Calculated properties

r2SCAN+rVV10 gives K4S3 (R-3m) a mean atomic volume of 29.9 Å³/atom.
As measured, CaAl2Ge2 (P-3m1) has a volume of 21.68 Å³/atom (293 K, diffraction). r²SCAN predicts that CaAl2Ge2 (P-3m1) has a mean atomic volume of 21.5 Å³/atom.